SrLaMnSbO6 [Pc, No. 7] by r²SCAN → calculated bandgap energy 1.69 eV
Co3InSnS2 [R-3m], at 600 K by r²SCAN → lattice thermal conductivity along the a axis 3.0 W m-1 K-1, κ_L,b 3.0 W m-1 K-1, lattice thermal conductivity along [001] 1.7 W m-1 K-1
α-quartz germanium(IV) oxide [P3121, No. 152], nearest-neighbor Hf_Ge–Vac_Ge pair by HSE → net spin moment at charge 0 0 Bohr magnetons, net spin moment at charge -1 1 Bohr magnetons
WTeSe [P-6m2, No. 187] by r2SCAN+rVV10 → calculated minimum vertical gap between the valence and conduction bands 0.63 eV, calculated energy gap including spin-orbit interaction 0.37 eV
apatite-type Sr5(AsO4)3F(10-11) surface, terminated by a half layer of O over Sr, O, a half layer of O and SrAsO, from the bulk band edges by HSE → surface ionization potential 7.10 eV
VF4 (vanadium(IV) fluoride) [Pmna, No. 53] by r2SCAN+U+rVV10 → maximum spin moment within an atomic sphere 0.75 Bohr magnetons, average spin splitting in the highest 1 eV of occupied states 0.002 eV, average spin splitting within 1 eV above the conduction band minimum 0.004 eV, energy of the lowest competing magnetic order relative to the lowest altermagnetic order 0.0 meV per magnetic atom
Mg4ZnTi15N20 [P4/m, No. 83] by r²SCAN → lowest plasma energy ħω_p over all polarisations 5.08 eV, median-to-maximum ratio of the plasma frequencies along the three principal axes 0.92, total solar absorptance of a smooth, flat surface 49 %, light transmittance τ_v of a layer of thickness 10 nm under daylight illumination 67 %, plasmonic quality factor −ε_1/ε_2 at 633 nm 0.00, optical reflectivity at a wavelength of 633 nm 12 %
Nd3ScO6 [R-3, No. 148] by r²SCAN → lattice thermal conductivity along the a axis at 300 K from the Boltzmann transport equation with r2SCAN 8.69 W m-1 K-1, b-axis κ_l at T = 300 K obtained by solving the BTE with the r²SCAN functional 8.69 W m-1 K-1, lattice contribution to the c-axis thermal conductivity at 300 K from Boltzmann transport theory at the r2SCAN level 7.59 W m-1 K-1, mean free path above which phonons carry half of the heat at 300 K (Boltzmann transport, r²SCAN) 107.8 nm, κ_L (avg., isotopically pure, 300 K, r2SCAN-BTE) 8.41 W m-1 K-1, r2SCAN BTE 4ph share of heat-carrying phonon scattering at T = 300 K 2.4 %
KPaPd2Sb2 [P-3m1] by r2SCAN+rVV10 → hull distance 14 meV atom⁻¹, cohesive energy per atom 4.39 eV per atom, mass per unit volume 7.70 g/cm³, formation energy with SOC -0.694 eV per atom
CuGaS2(110) on a ScTaO4(110) substrate by r2SCAN+rVV10 → interface separation energy 1.01 J m⁻², shortest interfacial contact distance 1.90 Å, interface dipole 0.96 eV
YRh3Cu2 [P6/mmm] by r²SCAN → reflectance at 450 nm 62 %, reflectance at 550 nm 68 %, reflectance at 633 nm 68 %, reflectance at 650 nm 68 %
C6H18Cl3InO3S3 [P-1] by r2SCAN+rVV10 → volume per atom 11.4 Å3/atom [experiment: volume = 11.96 Å³/atom (90 K, diffraction)]
CaYRhPt [P4mm, No. 99] by r²SCAN → electric field gradient V_zz at Ca -0.49 ×10²¹ V/m², electric field gradient asymmetry η at the calcium nucleus 0.00, Ca quadrupolar coupling magnitude 0.486 MHz, highest Ca NQR frequency 0.104 MHz, electric field gradient V_zz at Y 1.59 ×10²¹ V/m², electric field gradient asymmetry η at the yttrium nucleus 0.00
Ca2MnPd3Sb4 [P-4m2, No. 115] by r2SCAN with spin–orbit coupling → magnetocrystalline anisotropy K -0.49 MJ/m³, E_MAE -0.69 meV per magnetic atom, spin magnetization μ₀M 0.20 T
TaNbFe4Pt2 [P4/mmm, No. 123], superlattice, 1/1 stacking by MGGAC → net spin moment 0.72 Bohr magnetons per atom
Nb2Au [P4/nmm] by r²SCAN → maximum ρλ over the transport axes 12.8 ×10⁻¹⁶ Ω m²
C6H4Cl2CuN2 [P21/c, No. 14] by r2SCAN+rVV10 → calculated bandgap energy 1.23 eV
Mg4Ag2Zn2Ga [P-1] by r²SCAN → imaginary part of the interband dielectric function at 3 eV 8.7, imaginary part of the interband dielectric function at 5 eV 1.9
RbIn4I5 [I4/m, No. 87] by LDA → formation energy -0.91 eV per atom
La2GeI2 [R-3m, No. 166] by r2SCAN+rVV10 → incompressibility 24 GPa
SrGaAlS4 [P4/nbm, No. 125], Ho_Sr defect, optimal growth conditions for forming the defect by r2SCAN with HSE06 band edges (remark: further charges may be stable) → formation energy ΔE_f with the Fermi level at the center of the bandgap 0.42 eV
Heusler Co2FeGe by revPBE+D3 → Co spin moment 1.39 Bohr magnetons, Fe spin moment 2.83 Bohr magnetons [experiment: ordered moment = 2.56 μB (for Fe, 5 K, powder neutron diffraction)]
Ni3CoO4(01-18) surface [R-3m, No. 166] by r²SCAN → surface energy per unit area 1.09 J m⁻²
Fe8Ir [I4/mmm] by r²SCAN → d ln μ/d ln V of the magnetic moment μ 0.59, bulk modulus 186 GPa